Simulation summary

formula, symmetry, system, functional, remark, result, experiment
ScI3, P63/mmc, -, r²SCAN+rVV10, -, magnetic moment 0.00 μB/atom, -
Cs12Sn2Sb6O, P-3m1, -, r²SCAN+rVV10, -, volume 43.0 Å³/atom, -
PuCm2O5, R-3m, -, DFT (r2SCAN), -, shear modulus 62 GPa; Young's modulus 163 GPa, -
Li2Cu3Al, R-3m, -, PBEsol with the coupling to phonons, -, Sommerfeld coefficient γ 6.59 mJ/(mol K²), -
CaHfO3, Pnma, -, hybrid DFT (HSE06), -, calculated least direct gap 5.49 eV, -
B3 ZnO, -, "uniaxial ε_[110] = +2.4%, ε_⊥ = 0", DFT (r2SCAN), -, electron effective mass 0.17 m_e, unstrained ZnO (phase not stated): electron mass = 0.27 m_e (4 K)
ZrCl, R-3m, -, DFT (r2SCAN), -, volume 23.6 Å³/atom, volume = 22.37 Å³/atom (diffraction)
cubic CdF2, -, -, GW (G₀W₀@PBEsol), -, calculated smallest direct gap 6.157 eV, smallest direct gap = 8.4 eV
BiPt3Se5, P31c, -, DFT (r2SCAN), -, formation energy -0.40 eV/atom, -
ReNi2P3, P-6m2, -, DFT (r2SCAN), -, magnetic moment 0.00 μB/atom, -
BaHgIn, Imm2, -, DFT (r2SCAN), -, magnetic moment 0.00 μB/atom, -
Sc5Mg, R-3m, -, DFT (r2SCAN), -, largest atomic moment 0.67 μB; magnetisation 0.33 T; size of the spin polarisation at Fermi level 11 %; lead of parallel spins over the best other order 28 meV per magnetic atom, -
LaIrAl2Si, I4mm, -, DFT (r2SCAN), -, formation energy -0.91 eV/atom, -
AlTaO4, C2/m, -, "PET-OMAD, quasi-harmonic to first order (on a structure that the potential relaxed and DFT didn't)", -, mean linear thermal expansion at 300 K by a learned potential 3.5 10⁻⁶/K; mean linear thermal expansion from 300 to 1000 K by a learned potential 4.9 10⁻⁶/K; mean Grüneisen parameter at 300 K by a learned potential 0.77, -
hexagonal close-packed Li, -, -, DFT (PBEsol), -, resistivity at 300 K 10.0 μΩ cm, "Li (bcc, Im-3m): resistivity = 8.55 μΩ cm (273 K)"
PtAs2, C2/c, -, DFT (PBE), doubtful, hole mass (harmonic mean over directions) 1.051 m_e, -
body-centered cubic Mo, -, "(001) biaxial strain, ε = +1.6%", PW91, -, "resistivity times mean free path, ρλ (in the basal plane) 6.239 10⁻¹⁶ Ω m²; resistivity times mean free path, ρλ (along c) 6.058 10⁻¹⁶ Ω m²; energy relative to the unstrained cell 12.35 meV/atom; mean in-plane stress, positive in tension 7.651 GPa", -
antifluorite Rb2Se, -, "(001) biaxial strain, ε = -0.75%", SevenNet-0 (machine-learned potential), -, volume 44.4 Å³/atom, unstrained Rb2Se (Fm-3m): volume = 42.97 Å³/atom (diffraction)
ordered InSb0.5As0.5, P-4m2, -, PET-OMAD-S (machine-learned potential), -, shear modulus (Hill average) 21.68 GPa; Young's modulus (Hill average) 56.07 GPa; highest zone-centre vibration of the computed cell 198.6 cm⁻¹; energy of mixing from InAs and InSb in the F-43m structure 17.36 meV/atom; Poisson's ratio (Hill average) 0.293; longitudinal speed of sound in a polycrystal 3.621 km/s, -
cubic ZrAl3, -, -, DFT (r2SCAN), -, formation energy -0.50 eV/atom, "ZrAl3 (D023 tetragonal (tI16), I4/mmm): formation enthalpy = -206.4 kJ/mol (298 K, solution calorimetry in liquid Al)"
Sm6Cu16Al7, Fm-3m, -, DFT (r2SCAN), -, formation energy -0.36 eV/atom, -
Sr2ZnP2, I4/mmm, -, DFT (PBEsol), -, elastic constant C44 -2.38 GPa, -
ErPO4, Cmcm, -, "PBEsol, Reuss's bound at 300 K", -, Reuss bulk modulus at 300 K by PBEsol 121 GPa, ErPO4 (I41/amd): bulk modulus = 168 GPa
R8 Si, R-3, -, RPBE, -, lowest optical phonon at the zone centre (negative if imaginary) 134.3 cm⁻¹, -
ordered TlBr0.5Cl0.5, R-3m, -, r²SCAN+rVV10, -, density 6.40 g/cm³; energy above competing phases 36 meV/atom; cohesive energy 2.92 eV/atom, -
AgLu2CuSe4, P3m1, -, hybrid DFT (HSE06), -, formation energy -1.37 eV/atom, -
Sc2Al, P63/mmc, -, DFT (r2SCAN), -, shear modulus 51 GPa; Young's modulus 124 GPa, -
KAgO, Ibam, -, hybrid DFT (HSE06), -, calculated band gap 2.68 eV, -
palmierite-type Pb3V2O8, -, -, r²SCAN+rVV10, -, volume 14.3 Å³/atom, volume = 16.27 Å³/atom (diffraction)
La3ScN, Pm-3m, -, DFT (r2SCAN), -, bulk modulus 57 GPa, -
K2CuTaSe4, Fddd, -, r²SCAN+rVV10, -, calculated band gap 2.22 eV, -
"solid solution of 30 mol% CuGaSe2 in CuInSe2, Zn-doped at a level of 10^17 cm⁻³, after growth at 600 °C with anion share 1 and Cu share 1", -, -, VASP (PBEsol), -, acceptor level 0.0393 eV; supersaturation -0.799 eV, -